Calculated properties

When Zr2RuAl3 (P63/mmc) is calculated with DFT-r2SCAN, the states at the Fermi level per eV per atom of its element (Zr 4d) is 0.97, the states at the Fermi level per eV per atom of its element (Ru 4d) is 0.76 and the states at the Fermi level per eV per atom of its element (Al 3p) is 0.17.
When Na3Li2TcO6 (C2/m) is calculated with DFT-r2SCAN, the hole mass (along a) is 2.8 m_e and the hole mass (along b) is 3.2 m_e.
When the (10-11) surface of CaPt6B2 (P6/mmm) (3.6 Å film) is calculated with DFT-HSE06, the density of states within about 0.2 eV of the Fermi level is 0.254 states/eV per atom.
When lanthanum zirconium oxide pyrochlore (ε_biax = +1.2% in the (111) plane) is calculated with DFT-HSE06, the calculated smallest direct gap is 5.632 eV, the energy relative to the unstrained cell is 4.071 meV/atom and the mean in-plane stress, positive in tension is 3.739 GPa.
When the (310) surface of LaNi2In2 (C2/m) (no spin) is calculated with DFT-PBEsol, the surface energy is 0.99 J/m2.
We ran r2SCAN+U+SOC on mobile holes (h⁺) in hexagonal strontium nickelate and found that its Seebeck coefficient at 600 K (doping 1e+18 per cm³) is 675 μV/K, its Seebeck coefficient at 600 K (doping 1e+19 per cm³) is 477 μV/K, its Seebeck coefficient at 600 K (doping 1e+20 per cm³) is 283 μV/K and its Seebeck coefficient at 600 K (doping 1e+21 per cm³) is 126 μV/K.
When MgBr2·H2O (Pnma) is calculated with r2SCAN+rVV10, the quadrupole coupling size (O) is 9.83 MHz and the highest NQR line (O) is 2.75 MHz.
When Sn3TeSe8 (R-3m) is calculated with r2SCAN+rVV10, the interband onset is 1.10 eV, the sunlight absorbed by an opaque piece is 62 %, the daylight through a 10 nm film is 42 %, the width of hyperbolic range is 0.00 eV and the mean interband ε2 from 800 to 2500 nm is 2.8.
When Cu2NiPbO4 (P2/m) is calculated with PET-OMat-S (machine-learned potential) (remark: not the ground state), the lowest optical phonon at the zone centre (negative if imaginary) is 66.92 cm⁻¹.
When FeNiSi4 (R-3m) is calculated with DFT-r2SCAN, the formation energy is -0.28 eV/atom.
We ran DFT-r2SCAN on Sr2YRuO6 (P21/c) and found that its volume is 13.7 Å³/atom.
When Y3InO6 (R-3) is calculated with DFT-r2SCAN, the magnetic moment is 0.00 μB/atom.
We ran r2SCAN+rVV10 on SrPa2S6 (P-31m) and found that its field gradient Vzz (Sr) is 1.21 ×10²¹ V/m², its field gradient's asymmetry (Sr) is 0.00, its quadrupole coupling size (Sr) is 8.96 MHz, its highest NQR line (Sr) is 1.49 MHz, its field gradient Vzz (Pa) is 10.5 ×10²¹ V/m² and its field gradient's asymmetry (Pa) is 0.00.
When stannic bromide (SnBr4) (I-42m) is calculated with rev-vdW-DF2, the volume is 35.9 Å³/atom. Experimentally, SnBr4 (P21/c) has a volume of 38.96 Å³/atom (diffraction).
We ran DFT-r2SCAN on PbHfF6 (Cmme) (remark: has imaginary modes; without LO-TO splitting) and found that its highest zone-center phonon is 568 cm-1.
When KPbInF6 (Imma) is calculated with DFT-r2SCAN, the volume is 18.0 Å³/atom.
We ran DFT-r2SCAN on Ti2NbFe5B2 (P4/mbm) and found that its reflectance (450 nm) is 57 %, its reflectance (550 nm) is 60 %, its reflectance (633 nm) is 60 % and its reflectance (650 nm) is 60 %.
We ran r2SCAN with HSE06 band edges on antisite Ba on the Dy sublattice in double perovskite Ba2DySbO6 (remark: further charges may be stable; 4f levels left out) and found that its transition level below conduction band (+1/-1) is 5.15 eV.
We ran DFT-r2SCAN on Ti2Mo4In3C3 (C2/c) and found that its electrons per atom (filled shells, Ti 3d) is 2.9, its band centre from the Fermi level (filled shells, Ti 3d) is -2.68 eV, its electrons per atom (filled shells, Mo 4d) is 5.2, its band centre from the Fermi level (filled shells, Mo 4d) is -3.26 eV, its electrons per atom (filled shells, In 5s) is 1.1 and its band centre from the Fermi level (filled shells, In 5s) is -6.14 eV.
When Sr4CuZnW2O12 (P4/m) is calculated with DFT-r2SCAN, the elastic constant (C11) is 257 GPa, the elastic constant (C12) is 83.3 GPa, the elastic constant (C13) is 119 GPa, the elastic constant (C33) is 180 GPa, the elastic constant (C44) is 51.5 GPa and the elastic constant (C66) is 23.7 GPa.
We ran r2SCAN+rVV10 on Yb(OH)2Cl (P21/m) and found that its elastic constant (C44) is 31.6 GPa, its elastic constant (C55) is 19.4 GPa, its elastic constant (C66) is 55.2 GPa, its elastic constant (C15) is -16.5 GPa, its elastic constant (C25) is 9.5 GPa and its elastic constant (C35) is -4.6 GPa.
We ran r2SCAN+rVV10 shifted to the HSE06 gap on C7H3N2O6Rb (C2/c) and found that its onset of direct absorption at 1 per μm is 3.65 eV, its calculated onset above band gap is 0.38 eV, its onset of direct absorption at 10 per μm is 4.63 eV, its direct absorption at 589 nm is 0.00 per μm and its efficiency of an ideal solar cell 0.5 μm thick by direct absorption is 1.1 %.
We ran r2SCAN+D4 on GeAs2Te4 (R-3m) and found that its calculated least direct gap is 0.51 eV.
We ran r2SCAN with HSE06 band edges on Zn on Ti's site in ZnTi(BO3)2 (P21/c) (remark: further charges may be stable) and found that its unpaired electrons (charge -1) is 1 and its unpaired electrons (charge -2) is 0.00.